K$_{3}$CaCO$_{7}$P [P2$_{1}$/m]
functional: HSE
calculated bandgap energy: 6.18 eV

Mg3Ni4Al [P4/mmm]
functional: r²SCAN
calculated bandgap energy: 0.00 eV

ZnGa2SnP4 [I-4]
functional: evGW0
calculated bandgap energy: 1.99 eV

Na2AcTcN4 [Pmn21]
functional: HSE
calculated bandgap energy: 3.02 eV

NiCoGe [P-62m], (10-10)-oriented surface, 11.4 Å film
functional: r2SCAN+rVV10
calculated bandgap energy: 0.00 eV

La$_{2}$Ge$_{2}$Se [R-3m]
functional: HSE12
calculated bandgap energy: 0.00 eV

Ag$_{3}$CaSr$_{2}$ [P-3m1], (10-10)-oriented surface, 9.3 Å film
functional: HSE
calculated bandgap energy: 0.00 eV

UNa$_{2}$Se$_{3}$ [C2/m]
functional: HSE
calculated bandgap energy: 2.20 eV

C$_{2}$H$_{6}$N$_{10}$S$_{2}$ [P-1], at 3 GPa
functional: DD-PBE0
calculated bandgap energy: 3.89 eV

LaNi2SbN [Cmcm], (100) surface, 7.5 Å film
functional: BLYP
calculated bandgap energy: 0.00 eV

Mn3Ti3Te2O16 [Cm]
functional: HSE
calculated bandgap energy: 1.71 eV

SnGaTi$_{4}$ [P-6m2]
functional: HSE12s
calculated bandgap energy: 0.00 eV

Y$_{2}$SbO$_{5}$ [P2$_{1}$]
functional: r2SCAN+rVV10
calculated bandgap energy: 1.86 eV

r-boron nitride, at 4.5 GPa
functional: HSE
calculated bandgap energy: 5.17 eV
lab value: BN (3-layer polytype, R3m) at ambient pressure: optical gap 5.95 eV (8 K, micro-photoluminescence)

InMnPb$_{2}$Br$_{8}$ [P2/m]
functional: HSE
calculated bandgap energy: 0.28 eV

SnCa$_{2}$GeSe$_{4}$ [P2/m]
functional: HSE
calculated bandgap energy: 1.47 eV

SnBe$_{2}$SiAs$_{4}$ [I-4], +0.8% biaxial strain in the (110) plane
functional: GW (G0W0 from r2SCAN)
calculated bandgap energy: 1.32 eV

TaIrMgO$_{6}$ [P4$_{2}$nm]
functional: HSE
calculated bandgap energy: 1.65 eV

Nb$_{3}$Na$_{2}$Cl$_{9}$ [C2/m]
functional: HSE
calculated bandgap energy: 1.46 eV

ReTl$_{2}$RbF$_{8}$ [P2/m]
functional: HSE
calculated bandgap energy: 1.81 eV

Hf2InAl [I-4m2]
functional: HSE
calculated bandgap energy: 0.00 eV

CuPbP$_{2}$O$_{7}$ [P2$_{1}$/c]
functional: HSE
calculated bandgap energy: 3.94 eV

Heusler AlCo$_{2}$Ta, -2.25% uniaxial strain along [110], other dimensions held
functional: TPSS
calculated bandgap energy: 0.00 eV

Ga$_{3}$CuTi$_{5}$ [P6$_{3}$/mcm]
functional: r²SCAN
calculated bandgap energy: 0.00 eV